According to GGA-PBEsol, LiIO3 (space group P63) has an elastic constant C33 of 59.23 GPa, an elastic constant C44 of 23.50 GPa, a Poisson's ratio (Hill) of 0.214, a polycrystalline longitudinal sound velocity of 4.027 km/s, a transverse acoustic velocity vT in polycrystalline form of 2.429 km/s and a Debye temperature derived from elastic moduli of 341.7 K. In the lab, it shows a C33 of 57 GPa (α, hexagonal, single crystal, 293 K, ultrasonic), a C44 of 18 GPa (α, hexagonal, single crystal, 293 K, ultrasonic), a Poisson's ratio of 0.23, a longitudinal speed of sound of 3.735 km/s (hexagonal, 293 K, Hill average from single-crystal elastic constants, ultrasonic pulse), a transverse speed of sound of 2.24 km/s (hexagonal, 298 K, Hill average of measured adiabatic single-crystal elastic constants) and a Debye temperature of 311.2 K (hexagonal, 298 K, from elastic constants, Hill average of measured adiabatic single-crystal elastic constants).
According to HSEsol, K2BaSiS4 (space group I-42m) has a computed smallest direct gap of 4.09 eV and a calculated density of 2.96 g cm⁻³.
According to r2SCAN+rVV10, Sr2SnSe4 (space group Ama2, #40) has a computed VBM–CBM gap of 2.43 eV.
According to r2SCAN+U, at 0 K, by one route, Li3FeF6 (lithium hexafluoroferrate) (space group R3, #146) has a spontaneous polarisation of 35.7 μC/cm².
According to HSE06 with charged-cell correction, the 4H polytype of SiC containing 10^18.8 Al dopant atoms/cm³ after growth at 1700 °C in a 10^−1 bar hydrogen ambient with anion share 1 (remark: hydrogen from H2 or its compound with the anion, whichever gives it the lower chemical potential) has an EA − EV of 0.213 eV.
According to PBEsol with the coupling to phonons, AlB2-type lutetium diboride (space group P6/mmm, #191) has a Sommerfeld coefficient of 2.89 mJ/(mol K²).
According to HSE, KB2AsO6 (space group Cc, #9) has a computed smallest direct gap of 4.83 eV.
According to LDA, SnHgS2 (space group P4mm) has a computed VBM–CBM gap of 0.00 eV.
According to GGA-PBEsol, In (space group Cmce) has a cell volume per atom of 28.3 Å^3/atom. In the lab, In (I4/mmm) shows a volume of 25.49 Å³/atom (diffraction).
According to r2SCAN+rVV10, vacancy-ordered double perovskite cesium tellurium iodide has a formation energy of -0.95 eV per atom.
According to GGA-PBE, LuGaAlN3 (space group Imm2, #44) has a mh* (harmonic average over directions) of 0.413 m_0.
At the an independent-particle absorption spectrum (r2SCAN+D3, shifted to HSE06's gap) level, SrGaSiH (space group P-3m1) (remark: by direct transitions alone, 0.20 eV above the indirect gap) shows an optical absorption edge taken at α = 1 μm⁻¹ of 0.91 eV.